Simulation summary

## ordered Cs₀.₂₅Li₀.₇₅F in P-62c, No. 190
r2SCAN meta-GGA results
STH binding energy: 1.33 eV
self-trapped hole level depth: 2.95 eV

## hafnium zirconium nitride (Hf₃Zr₃N) in R3, No. 146
DFT (PBEsol) results
constant-volume pressure rise per kelvin at 300 K from DFT-PBEsol: 2.39 MPa/K
magnitude of the PBEsol isochoric thermal pressure coefficient γ_V at 300 K: 2.39 MPa/K

## intermetallic In₅Sn in R32, No. 155
PBE+rVV10L results
average DOS within approximately ±0.2 eV of the Fermi level: 0.478 states/eV per atom

## lithium bismuth antimonide (Li₆BiSb) in P4/mmm, No. 123, 1:1 superlattice
DFT (PBE) results
hole eff. mass (directional harmonic avg.): 0.242 m₀

## intermetallic Cs₆TlPb₈ in R-3, No. 148
r2SCAN+rVV10 results
enthalpy of formation: -0.29 eV/atom

## sodium gold telluride (NaAuTe) in Pnma, No. 62
r2SCAN+rVV10 results
magnetic moment: 0.00 μB per atom

## ScMg4 in I4/m
DFT (PBEsol) results
mean atomic volume: 22.6 Å³/atom

## Si with 39% Ge, doped with 10^19.33 cm⁻³ Ga, grown at 650 °C
HSE (25% exact exchange in Si, 33% in Ge) defect energies with mass action results
remark: in holes, at the solubility limit
base-10 logarithm of the doping limit per cm³: 19.62

## wurtsalt ZnZrN2 in P3m1
r2SCAN+D4 results
calculated Kane energy at the minimum direct band gap: 1.01 eV
calculated absorption onset relative to the band gap: 0.63 eV

## Zr₄CN₃ in Pm-3m, No. 221
DFT (PBEsol) results
ρ: 7.234 g cm⁻³
average nearest-neighbour interatomic distance: 2.291 Å
lattice parameter a: 4.581 Å
average Zr-site bond length (6 nearest neighbors): 2.291 Å

## greenockite (CdS)
r2SCAN+D3(BJ) results
hole eff. mass (directional harmonic avg.): 0.403 m₀
measured: hole mass 0.8 m_e (300 K)

## ordered Ga₀.₅Al₀.₅N in R3m, No. 160
vdW-DF-cx results
hole eff. mass (directional harmonic avg.): 0.507 m₀

## RbCuFeF6 in P1
r2SCAN+rVV10 results
enthalpy of formation: -2.50 eV/atom

## CsPbTaO4 in Pnma
HSEsol results
magnetic moment: 0.00 μB per atom

## hafnium tantalum nitride (HfTaN₂) in P-6m2, No. 187
DFT (PBEsol) results
ρ(300 K): 21.5 μΩ cm

## praseodymium copper telluride (PrCuTe₂) in P2₁/c, No. 14
DFT (PBE) results
ρ: 6.85 g cm⁻³
signed distance to the hull of all other phases (positive above): 33 meV per atom

## potassium bismuth copper chloride (K₂BiCuCl₆) in R3, No. 146
r2SCAN+rVV10 results
remark: without LO-TO splitting
highest-frequency Γ mode without LO–TO splitting: 284 cm^-1

## tin silicide (SnSi₅) in P3m1, No. 156
GFN1-xTB (tight binding) results
min. optical phonon freq. at Γ (imag. as negative): 51.53 cm^-1

## Rb₂Mg(CO₃)₂ in R-3m, No. 166
r2SCAN meta-GGA results
mean atomic volume: 13.1 Å³/atom

## BiSI in Pnma
HSE06 hybrid DFT results
calculated direct band gap: 2.58 eV
measured: smallest direct gap 1.63 eV (room-temperature photoluminescence peak)

## intermetallic Li₂BaCu in P-6m2, No. 187
r2SCAN meta-GGA results
ρ: 2.98 g cm⁻³
signed distance to the hull of all other phases (positive above): -3 meV per atom
cohesive energy E_c: 2.29 eV/atom
electronic DOS g(E_F): 0.44 per eV per atom

## ThPt2Ge2 in P4/nmm, no spin
r2SCAN meta-GGA results
ρ: 13.38 g cm⁻³
cohesive energy E_c: 6.00 eV/atom
electronic DOS g(E_F): 0.34 per eV per atom

## Fe6Rh2N in I4/mmm
r2SCAN meta-GGA results
ρ: 8.47 g cm⁻³
cohesive energy E_c: 4.92 eV/atom
electronic DOS g(E_F): 0.442 per eV per atom

## scandium titanium molybdenum carbide (ScTiMo₂C₄) in P-3m1, No. 164
r2SCAN meta-GGA results
ρ: 6.54 g cm⁻³
signed distance to the hull of all other phases (positive above): 10 meV per atom
cohesive energy E_c: 6.84 eV/atom
electronic DOS g(E_F): 0.56 per eV per atom